Calculations on a (010)-oriented monoclinic K2Fe(SO4)2·6H2O surface in P21/c (outermost layer O, subsurface H) with r2SCAN+U yield an out-of-plane displacement of outer oxygen atoms (positive away from the slab centre) of -0.14 Å. With r2SCAN, we obtain for orthorhombic TiZn5 in Cmmm (remark: metallic, and in good metals electrons carry most of the heat) a ratio of bulk to shear moduli (K/G) of 1.84, a compressional wave velocity of 5.00 km/s, a sound velocity vT (shear mode) of 2.81 km/s, a Debye-averaged speed of sound of 3.13 km/s, a Debye temperature (ΘD) of 382 K and a minimum lattice thermal conductivity of 1.0 W m⁻¹ K⁻¹. With PBEsol, we obtain for tetragonal SrAgSi3 in I4mm (-1.2% (110) biaxial strain) a minimum optical phonon frequency ω_min at the Γ point (imaginary modes negative) of 98.38 cm⁻¹. With r2SCAN+rVV10, we obtain for orthorhombic Rb2AuBi in Cmcm a volume of 38.2 Å³/atom. With r2SCAN+rVV10, we obtain for monoclinic Rb8O3F2 in C2/m a density-of-states mass of conduction electrons of 0.44 mₑ, a conduction-band effective DOS at room temperature of 7.2e+18 cm⁻³, a spacing of the two lowest CBs of 1.87 eV, an effective mass (holes) of 34 mₑ, a mdh* of 22 mₑ and a VB effective density of states at room temperature of 2.6e+21 cm⁻³. Calculations on orthorhombic Nb3V3Ir2 in Pmm2 with r2SCAN yield an ε2 at 0.5 eV excluding the intraband (Drude) term of 83, an ε2 at 0.75 eV excluding the intraband (Drude) term of 85, an ε2 at 1 eV excluding the intraband (Drude) term of 61, an ε2 at 1.25 eV excluding the intraband (Drude) term of 47, an ε2 at 1.5 eV excluding the intraband (Drude) term of 48 and an ε2 at 2 eV excluding the intraband (Drude) term of 39. With r2SCAN+rVV10, we obtain for CaGeBr in R-3m a formation enthalpy of -1.40 eV atom⁻¹. With r2SCAN+U, we obtain for the (010) surface of Bi2Fe4O9 in Pbam a γ_surf of 0.78 J/m^2. With r2SCAN, we obtain for trigonal Sr3Si6O9N4 in P3 a volume of 13.1 Å³/atom. With BEEF-vdW, we obtain for a (110)-oriented cubic CsVCl6 surface in F-43m (slab thickness = 17.7 Å) a calculated smallest direct gap of 0.919 eV. Calculations on orthorhombic Cs3PO4 in Pnma with HSE06 yield a calculated minimum vertical gap between the valence and conduction bands of 5.19 eV and a calculated Eg (with SOC) of 5.19 eV. With PBE0, we obtain for Sr on the Hf site in ferroelectric orthorhombic HfO2 a metastable (0/-) level relative to the valence band maximum of 1.67 eV and a metastable (-/2-) level relative to the valence band maximum of 1.46 eV. Calculations on calcite-type InBO3 in R-3c with r2SCAN yield an a-axis thermal pressure coefficient at room temperature of 2.0 MPa/K, a temperature derivative of thermal pressure in the b direction at room temperature of 2.0 MPa/K and a thermal pressure slope ∂Pth/∂T along c at room temperature of 2.7 MPa/K. Calculations on monoclinic PbHf(AsO4)2 in C2/m with r2SCAN yield an energy separation ΔE to the next valence band of 0.17 eV. Calculations on orthorhombic Na2LiGaAs2 in Cmce with r2SCAN yield a formation enthalpy of -0.69 eV atom⁻¹. With r2SCAN, we obtain for Ca6ZnMnZr8O24 in R3 a formation enthalpy of -3.39 eV atom⁻¹. With the study of a defect (r2SCAN, against HSE06's band edges), we obtain for Ir on the Sc site in rhombohedral Sc3RhO6 in R-3 a defect formation enthalpy at mid-gap EF under the growth conditions most favourable to the defect of 1.88 eV and a mid-gap defect formation energy minimised over sites and allowed chemical potentials of 1.88 eV. With r2SCAN+rVV10, we obtain for K2Li2ThTe4 in C2/m an absolute value of eQV_zz/h at the lithium nucleus of 0.024 MHz, a highest Li NQR frequency of 0.014 MHz, a principal component of the electric field gradient at the thorium site of 8.32 ×10²¹ V/m², an asymmetry parameter η of the Th EFG tensor of 0.57, an absolute value of eQV_zz/h at the thorium nucleus of 626 MHz and a highest Th NQR frequency of 178 MHz. Calculations on monoclinic ZrTiTe4 in P2/m (ε_[001] = -3%, uniaxial) with LDA (remark: doubtful) yield a density of electronic states g(E) within roughly 0.2 eV on either side of the Fermi level of 0.389 states/eV per atom. With r2SCAN, we obtain for rhombohedral LiCd4As3 in R-3m a formation enthalpy of -0.29 eV atom⁻¹. Calculations on orthorhombic HfTaMn in Imma with r2SCAN yield a principal component of the electric field gradient at the hafnium site of 8.35 ×10²¹ V/m², an asymmetry parameter η of the Hf EFG tensor of 0.49, an absolute value of eQV_zz/h at the hafnium nucleus of 681 MHz, a highest Hf NQR frequency of 142 MHz, a principal component of the electric field gradient at the tantalum site of 7.19 ×10²¹ V/m² and an asymmetry parameter η of the Ta EFG tensor of 0.92. With r2SCAN+rVV10, we obtain for cubic Ir (111)/hcp Lu (0001) a work of interfacial separation of 5.21 J/m^2, a minimum distance across the interface d_min of 2.53 Å and a contact potential of 2.06 eV. Calculations on GeO2 in C2/m (-0.5% uniaxial strain along [001]) with HSE06 yield a volume of 21.8 Å³/atom. Experiment gives unstrained GeO2 (P42/mnm) a volume of 9.26 Å³/atom (diffraction). Calculations on C11H11Br2N2Sb in P21/m with r2SCAN+SOC yield a spin-orbit-induced spin splitting in the valence band of 0.00 meV, a valence-band spin-splitting strength αv of 0.00 eV Å, a conduction-electron spin splitting of 0.00 meV and a k-linear conduction-band spin-splitting coefficient of 0.00 eV Å. With PET-OMat-S (machine-learned potential), we obtain for monoclinic Be2Hg2Se3Te in Cm a polycrystalline shear modulus in the Voigt-Reuss-Hill approximation of 14.50 GPa, a Young's modulus E in the Hill approximation of 39.52 GPa, a Hill-averaged Poisson ratio of 0.362, a longitudinal sound speed in the polycrystalline material of 3.200 km/s, an isotropic aggregate VS of 1.486 km/s and a Debye characteristic temperature from elastic data of 170.9 K. Calculations on P63/mmc AuSn(0001) on Pnnm RuP2(010) with r2SCAN+rVV10 (remark: this method failed a lab check: work of separation) yield a work of interfacial separation of 1.16 J/m^2. Calculations on IrNi5 in P-62m (+1.5% biaxial strain in the (0001) plane) with LDA yield a net magnetization of 0.60 μB per atom. Calculations on 1L-Bi2Te3 on a Ru (11-20) electrode with r2SCAN+rVV10 (remark: the sheet didn't stay whole) yield a work of adhesion W_adh for rigid separation of 3.80 J/m^2, an interface distance d of 1.67 Å, a WF of the contact of 4.47 eV and a ΔE_vac on adding the sheet of 0.0567 eV. Calculations on monoclinic PaCBr in C2/m with HSE06 yield a calculated energy band gap of 0.58 eV. With OFR2, we obtain for hexagonal Pt3Al2 in P63/mmc (remark: doubtful: it includes the strain energy of another functional's geometry) a formation enthalpy of -0.87 eV atom⁻¹. With r2SCAN, we obtain for orthorhombic Y2NiSn4 in Amm2 a first-neighbor distance r(Ni–Sn) of 2.45 Å, a smallest tin–tin separation d_min of 2.90 Å and a first-neighbor distance r(Y–Sn) of 3.19 Å. Calculations on tetragonal YPdIn2 in I4mm with r2SCAN yield an yttrium 4d occupation number per atom of 2.1, a barycentre of the filled part of the Y 4d band referenced to the Fermi energy of -2.22 eV, a palladium 4d occupation number per atom of 9.3, a barycentre of the filled part of the Pd 4d band referenced to the Fermi energy of -3.30 eV, an indium 5s occupation number per atom of 1.1 and a barycentre of the filled part of the In 5s band referenced to the Fermi energy of -5.89 eV.